Calculations on MnFeF6 (No. 148) with MACE-MPA-0 (machine-learned potential) (remark: not the ground state) yield a cell volume per atom of 15.2 A^3/atom.

When NiSe (P63/mmc) is measured, the volume is 15.51 Å³/atom (diffraction). Calculations on NiSe (No. 166) with r²SCAN+rVV10 yield a cell volume per atom of 17.7 A^3/atom.

Experiment gives unstrained GaN (P63mc) a volume of 11.52 Å³/atom (diffraction). Calculations on rock salt GaN (No. 225) (+2% uniaxial strain along [001]) with r2SCAN meta-GGA yield a cell volume per atom of 9.5 A^3/atom.

With r2SCAN meta-GGA, we obtain for MgSc8S4 (No. 87) a cell volume per atom of 21.0 A^3/atom.

Calculations on HfNbCr4 (No. 216) with MACE-MPA-0 (machine-learned potential) yield a cell volume per atom of 14.6 A^3/atom.

With r2SCAN meta-GGA, we obtain for CaVC (No. 2) a cell volume per atom of 20.9 A^3/atom.

When K3InF6 (Fd-3) is measured, the volume is 17.36 Å³/atom (diffraction). With r2SCAN meta-GGA, we obtain for K3InF6 (Pn-3) a cell volume per atom of 18.0 A^3/atom.

With r2SCAN meta-GGA, we obtain for Ca4Ti2Ta3N9 (P2/m) a cell volume per atom of 11.6 A^3/atom.

When GeS2 (I-42d) is measured, the volume is 22.88 Å³/atom (diffraction). With HSE06+D3, we obtain for GeS2 (No. 164) a cell volume per atom of 18.8 A^3/atom.

With r²SCAN+U, we obtain for CoFe2O4 (No. 74) a cell volume per atom of 10.6 A^3/atom.

With GFN1-xTB (tight binding), we obtain for Pb6CdSe7 (I4/mmm) a cell volume per atom of 26.1 A^3/atom.

In experiments on K3Nb2S11 (C2/c), the volume is 26.06 Å³/atom (diffraction). Calculations on K3Nb2S11 (No. 15) with r²SCAN+rVV10 yield a cell volume per atom of 25.9 A^3/atom.

Calculations on D022 TiAl3 (I4/mmm) with DFT-LDA yield a cell volume per atom of 15.1 A^3/atom.

With r2SCAN meta-GGA, we obtain for CaPd3 (No. 139) a cell volume per atom of 17.1 A^3/atom.

With r²SCAN+rVV10, we obtain for Fr6H5I (No. 12) a cell volume per atom of 38.1 A^3/atom.

Calculations on GaSiO2 (No. 5) with r2SCAN meta-GGA yield a cell volume per atom of 15.4 A^3/atom.

Calculations on La4Zn2Al (No. 166) with HISS yield a cell volume per atom of 29.7 A^3/atom.

With r²SCAN+U+rVV10, we obtain for K3Ag2FeCl9 (C2/m) a cell volume per atom of 25.0 A^3/atom.

With r2SCAN meta-GGA, we obtain for NiRhZnGa (Pmmm) a cell volume per atom of 12.7 A^3/atom.

With r²SCAN+rVV10, we obtain for Ca(OH)Cl·4H2O (No. 2) a cell volume per atom of 9.1 A^3/atom.

With r²SCAN+rVV10, we obtain for CaSnS3 (P21/c) a cell volume per atom of 25.9 A^3/atom.

With r2SCAN meta-GGA, we obtain for Cu7Ag (No. 225) a cell volume per atom of 12.2 A^3/atom.

With r²SCAN+rVV10, we obtain for NaAgRuBr6 (No. 163) a cell volume per atom of 26.6 A^3/atom.

Calculations on V12Ga3As (No. 47) with r2SCAN meta-GGA yield a cell volume per atom of 13.5 A^3/atom.